Calculated properties

- AcGeMoO6 [P312]: HSE06 maximum absolute local magnetic moment on Mo (atomic-sphere integration) 0.54 μ_B
- Hf$_{2}$MnSe$_{3}$S$_{3}$ [No. 8]: rVV10 average volume per atom 23.0 Å³ per atom
- LiMnPO4 [Cmcm]: r²SCAN+U Li RMS displacement per axis at 0 K 0.089 Å, Mn RMS displacement per axis at 0 K 0.044 Å, P RMS displacement per axis at 0 K 0.040 Å, O RMS displacement per axis at 0 K 0.057 Å
- TiVAl$_{6}$ [No. 123]: r2SCAN shear modulus 106 GPa, modulus of elasticity 247 GPa, lateral contraction ratio ν 0.17, theoretical density 3.60 g/cm3, bulk modulus of elasticity 123 GPa, A$_{U}$ 0.34
- LiLa$_{2}$FeO$_{6}$ [No. 148], Al$_\text{O}$ defect, substitution level 1/24: r2SCAN (remark: not the ground state) net spin magnetization integrated over the cell 17 μ_B, largest on-site spin moment 3.926 μ_B
- Ga$_{2}$TeS$_{2}$ [No. 109], V$_\text{S}$ defect, in the growth limit that most favours this defect: r²SCAN+rVV10 with HSE06 band edges formation energy for E$_{F}$ in the middle of the band gap 1.63 eV
- C$_{2}$Cl$_{3}$N [No. 14], pressurized to 1.5 GPa: rVV10 electron band mass 1.18 mₑ
- Cu$_{2}$FeO$_{4}$ [No. 74]: r²SCAN+U computed E$_{g}$ 0.61 eV
- corundum-type chromium sesquioxide: SCAN C33 372 GPa, C44 161 GPa, C66 114 GPa; vs experiment: C33 = 362 GPa (single crystal), C44 = 159 GPa (eskolaite, 298 K)
- lanthanum diselenide (LaSe$_{2}$) [No. 14]: r²SCAN+rVV10 and r²SCAN strongest infrared line wavenumber 146 1/cm, absolute infrared intensity of the most intense band 234 km/mol, summed IR intensity ΣI_IR 875 km/mol, highest polar LO phonon frequency 204 1/cm
- orthorhombic lutetium molybdate, Cl$_\text{O}$ defect, position 8d, fractional coordinates 0.17, 0.36, 0.21, growth limit with the lowest E$_{form}$ for this defect: r²SCAN with HSE06 band edges formation energy at the VBM for charge state +1 -2.25 eV, formation energy at the VBM for charge state 0 1.70 eV, formation energy at the VBM for charge state -1 7.05 eV
- crystalline NbZrC2 on amorphous HfO2 with 4.5 O/nm² between them: r²SCAN with HSE06 band edges (remark: a learned potential made the glass; doubtful) p-SBH 4.282 eV
- TlCr(SO$_{4}$)$_{2}$ [No. 147]: r²SCAN+U energy above the convex hull 0.0 meV/atom, theoretical density 4.46 g/cm3, energy of formation including the spin-orbit interaction -1.714 eV atom⁻¹
- Cu$_{2}$ScO$_{4}$(111) surface [No. 15], a half layer of Cu termination above 2 O: r2SCAN surface formation energy 1.27 J m⁻²
- FeNbF$_{6}$ [No. 225]: r2SCAN unit-cell parameter a 7.995 Å
- ZnSiAsP [No. 24], n-type carriers: r²SCAN + spin-orbit coupling Seebeck coefficient α for a doping density of 1e+18/cm³ at 300 K -446 μV/K, Seebeck coefficient α for a doping density of 1e+19/cm³ at 300 K -254 μV/K, Seebeck coefficient α for a doping density of 1e+20/cm³ at 300 K -107 μV/K, Seebeck coefficient α for a doping density of 1e+21/cm³ at 300 K -31 μV/K
- InGe [P4/mmm]: r2SCAN lowest zone-centre optic mode frequency (negative when imaginary) 53.15 1/cm
- Ni$_{2}$Rh$_{6}$Pt [No. 12]: r2SCAN mean Ni spin moment together with the spin it induces in its surroundings 0.96 μ_B
- BaPdSi$_{2}$ [No. 59]: r2SCAN reflectivity at 450 nm 41 %, reflectivity at 550 nm 41 %, reflectivity at 633 nm 41 %, reflectivity at 650 nm 41 %
- La$_{3}$Hf$_{2}$O$_{4}$N$_{3}$ [No. 44]: r2SCAN formation energy per atom -2.81 eV atom⁻¹
- SrPbSn2O6 [R3]: LDA (remark: doubtful: it includes the strain energy of another functional's geometry) mixing energy relative to PbSnO$_{3}$ and SrSnO$_{3}$ in the R$\bar{3}$ structure 1.555 meV/atom
- SrCu$_{2}$GaSe$_{4}$ [No. 121]: r2SCAN η$_{Q}$(Ga) 0.00, absolute value of the nuclear quadrupole coupling constant of gallium 0.505 MHz, max. NQR freq. (Ga) 0.252 MHz, electric field gradient (EFG) V$_{zz}$ at selenium nuclei -22.3 ×10²¹ V/m², η$_{Q}$(Se) 0.02
- C$_{3}$H$_{2}$KN$_{5}$O$_{5}$ [No. 14]: HSE06 computed 1L band gap 3.39 eV
- Pd$_{2}$GaSn$_{3}$(102) surface [No. 122]: r2SCAN surface formation energy 0.71 J m⁻²
- jarosite-type KFe$_{3}$(SeO$_{4}$)$_{2}$(OH)$_{6}$: HSE06 maximum absolute local magnetic moment on Fe (atomic-sphere integration) 4.08 μ_B
- AcRh$_{3}$O$_{6}$ [No. 12]: r2SCAN formation energy per atom -1.62 eV atom⁻¹
- Cs$_{2}$PtI$_{4}$Br$_{2}$ [No. 139]: r²SCAN+rVV10 energy above the convex hull 9 meV/atom, cohesive energy 2.88 eV atom⁻¹, theoretical density 5.45 g/cm3, energy of formation including the spin-orbit interaction -1.039 eV atom⁻¹
- CaIr$_{2}$Sn$_{7}$ [No. 139]: r²SCAN+rVV10+SOC average volume per atom 23.1 Å³ per atom
- KAuSe$_{2}$ [No. 127], (100) biaxial strain, ε = -3%: r²SCAN+D3(BJ) ΔE vs. the undeformed cell 11.32 meV/atom, average in-plane stress (σ$_{xx}$ + σ$_{yy}$)/2 (tensile > 0) -2.309 GPa
- CaPtInSn [No. 12]: r2SCAN Re ε$_{r}$ at 633 nm wavelength 0.48, ε″(633 nm) 18
- ordered Hg$_{0.25}$Zn$_{0.75}$Se [No. 121]: r2SCAN total magnetic moment per atom 0.00 μ_B/atom
- lithium zinc orthosilicate (Li$_{2}$ZnSiO$_{4}$) [No. 31]: r2SCAN switching energy barrier ΔE (upper limit) 166 meV/atom, upper limit on the depth of the polar energy well 166 meV/atom, total-energy difference E(nonpolar reference) − E(polar) 166 meV/atom